Calculated properties

Calculations on a (01-13) slab of MoB<sub>4</sub> (molybdenum tetraboride) in P-3m1, No. 164 with r2SCAN+rVV10 yield a workfunction of 5.78 eV.
With DFT-r2SCAN, we obtain for iridium-193 Mössbauer spectra of AlIrRuY₂ in Imm2 an Ir Mössbauer isomer shift with respect to iridium metal of 1.68 mm/s.
With DFT-r2SCAN, we obtain for K<sub>2</sub>SrP<sub>4</sub>O<sub>12</sub> in I-4, No. 82 a static ε<sub>r</sub> of 5.9.
Calculations on C<sub>30</sub>H<sub>26</sub>F<sub>8</sub>N<sub>4</sub>O<sub>2</sub> in P-1, No. 2 with r2SCAN+rVV10 yield an energy above hull (E<sub>hull</sub>) of 325 meV/atom, a cohesive energy of 4.95 eV/atom and a ρ of 1.64 g cm⁻³.
Calculations on SrGe<sub>2</sub>B<sub>2</sub>O<sub>8</sub> in Pnma, No. 62 with DFT-r2SCAN yield a lattice vibrational free energy at 50 K of 94 meV/atom, a lattice vibrational free energy at 100 K of 93 meV/atom, a lattice vibrational free energy at 200 K of 86 meV/atom, a lattice vibrational free energy at 298 K of 73 meV/atom, a lattice vibrational free energy at 600 K of 3 meV/atom and a lattice vibrational free energy at 1000 K of -141 meV/atom.
With MACE-MPA-0 (machine-learned potential), we obtain for MoZrN<sub>2</sub> in P-6m2, No. 187 (remark: doubtful: it relaxed to a cell whose proportions differ from the given one's by over 8%) a softest optical mode frequency at q = 0 (negative if unstable) of -87.65 cm^-1.
Calculations on the point defect C<sub>N</sub> in MgHfN<sub>2</sub> in I4<sub>1</sub>/amd, No. 141 (in the growth limit that most favours this defect) with r2SCAN with HSE06 band edges yield a midgap formation energy of 1.76 eV.
Calculations on electrons in Li4Sr3Si2N6 in C2/m with HSE06+SOC yield a maximum PF/τ at 300 K of 6.9 ×10¹⁰ W/(m K² s), a maximum PF/τ at 600 K of 17 ×10¹⁰ W/(m K² s) and a maximum PF/τ at 900 K of 30 ×10¹⁰ W/(m K² s).
With PBE0, we obtain for marcasite-type osmium diphosphide a computed band gap of 2.09 eV. When it is measured, the band gap is 1.2 eV (powder, 300 K, optical reflectance).
With DFT-PBEsol, we obtain for BiNbO<sub>4</sub> (bismuth niobate) in C2/c, No. 15 (remark: without LO-TO splitting) a top zone-centre optical mode of 737 cm^-1. In the lab, BiNbO4 (Pnna) shows a highest zone-centre phonon of 894 cm⁻¹ (powder, Raman scattering at room temperature).
With DFT-r2SCAN, we obtain for Ca<sub>3</sub>Rh<sub>2</sub>As<sub>2</sub> in Pbcm, No. 57 a principal EFG component V<sub>zz</sub> at the Rh site of 13.5 ×10²¹ V/m² and an EFG asymmetry parameter η at the Rh site of 0.39.
Calculations on the L-Mg<sub>2</sub>NF (101)/orthorhombic OsAs<sub>2</sub> (010) interface, coincidence cell 2 with r2SCAN+rVV10 yield a work of separation of 0.705 J/m^2, a shortest interatomic distance across the interface of 1.90 angstrom and a dipole potential step across the interface of -2.08 eV.
With r2SCAN+rVV10, we obtain for KTlCl<sub>4</sub> in I4<sub>1</sub>/a, No. 88 a principal EFG component V<sub>zz</sub> at the Cl site of 20.5 ×10²¹ V/m², an EFG asymmetry parameter η at the Cl site of 0.04, a magnitude of e²qQ/h at the Cl site of 40.4 MHz and a highest pure quadrupole resonance frequency of chlorine of 20.2 MHz.
With r2SCAN+rVV10, we obtain for BaCaAs<sub>2</sub> in P-6m2, No. 187 (at 600 kelvin) a lattice thermal conductivity (k<sub>L</sub>) of 2.1 W/(m·K), a lattice thermal conductivity without isotope scattering of 2.1 W/(m·K), a lattice contribution to the thermal conductivity with 100 nm grains of 1.7 W/(m·K), a phonon thermal diffusivity of 1.6 mm²/s, a constant-volume volumetric heat capacity ρc_v of 1.32 MJ/(m³ K) and a mode-heat-capacity-weighted average anharmonic linewidth as a percentage of frequency of 4.6.
Calculations on K<sub>3</sub>Cu<sub>3</sub>As<sub>2</sub> in R-3m, No. 166 with DFT-r2SCAN yield a bulk modulus B of 28 GPa.
With DFT-r2SCAN, we obtain for La<sub>8</sub>RhCu<sub>2</sub> in C2/m, No. 12 a Fermi-level DOS projected onto La 5d orbitals (per eV per La atom) of 0.79, a Fermi-level DOS projected onto La 4f orbitals (per eV per La atom) of 0.094, a Fermi-level DOS projected onto Rh 4d orbitals (per eV per Rh atom) of 0.28 and a Fermi-level DOS projected onto Cu 3d orbitals (per eV per Cu atom) of 0.089.
With DFT-r2SCAN, we obtain for HfZr5 in P6/mmm an electrical resistivity at 300 K of 38.0 μΩ cm.
Calculations on a nanosheet of Ge<sub>2</sub>Bi<sub>2</sub>Se<sub>5</sub> (biaxially strained in plane by -0.5%) with mTASK yield an electron effective mass m* of 0.15 m0.
With DFT-PBEsol, we obtain for Ta<sub>7</sub>W in Cmmm, No. 65 an atomic volume of 17.4 A^3/atom.
Calculations on CuAu-ordered copper aluminium diselenide (at 300 kelvin) with r2SCAN+rVV10 yield a lattice contribution to the thermal conductivity along a within one grain of size 100 nm of 2.1 W/(m·K), a b-axis κ<sub>ph</sub> within one 100 nm crystallite of 2.1 W/(m·K) and an intragrain lattice thermal conductivity along c for a grain size of 100 nm of 0.39 W/(m·K).
Calculations on NbAgGa<sub>2</sub> in P4/mmm, No. 123 with DFT-r2SCAN yield a nearest-neighbour Ag–Ga distance of 2.80 angstrom and a nearest-neighbour Nb–Ga distance of 2.80 angstrom.
Calculations on K<sub>2</sub>V<sub>3</sub>Br<sub>8</sub> in C2/m, No. 12 with r2SCAN+U+rVV10 shifted to the HSE06 gap yield a photon energy hν at the 1 per micron onset of direct absorption of 4.24 eV, a computed offset of the absorption onset above the band gap of 0.21 eV, a photon energy hν at the 10 per micron onset of direct absorption of 5.77 eV, a 589 nm absorption coefficient due to k-conserving transitions of 0.00 per μm and an ideal solar conversion efficiency of a 0.5 micron thick PV cell without phonon-assisted absorption of 0.0 %.
With r2SCAN+rVV10, we obtain for the rhombohedral KErS<sub>2</sub> (0001)/cubic Mg<sub>2</sub>Sn (111) interface a work of separation of 0.495 J/m^2, a shortest interatomic distance across the interface of 2.43 angstrom and a dipole potential step across the interface of -2.38 eV.
Calculations on BaGaN in C2/m with DFT-r2SCAN yield a DOS(E<sub>F</sub>) of 0.24 per eV per atom.
With DFT-r2SCAN, we obtain for Mn5Pd4Pt in Pmmm a net magnetization of 0.00 μB/atom.
With PET-OMat-S (machine-learned potential), we obtain for Cd<sub>3</sub>ZnS<sub>3</sub>Se in R3m, No. 160 a bulk modulus B of 54 GPa.
Calculations on La3NiAl5 in P-62m with DFT-r2SCAN yield a magnitude of e²qQ/h at the Ni site of 12.5 MHz and a highest pure quadrupole resonance frequency of nickel of 6.27 MHz.
With DFT-r2SCAN, we obtain for a (100) slab of Ta<sub>7</sub>Sb in F4<sub>1</sub>32, No. 210 an E<sub>surf</sub> of 2.51 J/m^2.
With r2SCAN+rVV10, we obtain for fluorite-structured SrF<sub>2</sub> (111) with an Al<sub>3</sub>Sc (111) overlayer (remark: this method failed a lab check: a work of adhesion's change between two substrates) a work of separation of 0.49 J/m^2, a work of adhesion (limited to the metal's work of cohesion) of 0.49 J/m^2 and a Young contact angle θ<sub>Y</sub> of 133 °.
With PET-OMAD-S (machine-learned potential), we obtain for PdSn<sub>2</sub> in Fm-3m, No. 225 (-1.5% axial strain in the [001] direction) a softest optical mode frequency at q = 0 (negative if unstable) of 127.3 cm^-1.
With DFT-r2SCAN, we obtain for Hf<sub>2</sub>RhAu<sub>3</sub> in P4mm, No. 99 a superconducting energy gap of 0.17 meV, a relative variation of the superconducting energy gap Δ of 130 %, a London magnetic penetration depth of 74 nm, a coherence length ξ of 320 nm, an electronic specific heat coefficient γ including electron-phonon enhancement of 10 mJ/(K² mol of formula units) and a spin-summed density of states at the Fermi energy of 0.44 per eV per atom.
Calculations on Ca<sub>2</sub>HfTaP<sub>4</sub> in P2/m, No. 10 with DFT-r2SCAN (remark: metallic, and in good metals electrons carry most of the heat) yield a ratio of bulk to shear moduli (K/G) of 1.45, a P-wave velocity V<sub>P</sub> of 5.63 km s⁻¹, a transverse elastic wave velocity v<sub>t</sub> of 3.38 km s⁻¹, an average acoustic velocity of 3.74 km s⁻¹, a θ<sub>D</sub> of 410 K and a glass limit of κ<sub>lat</sub> of 0.94 W/(m·K).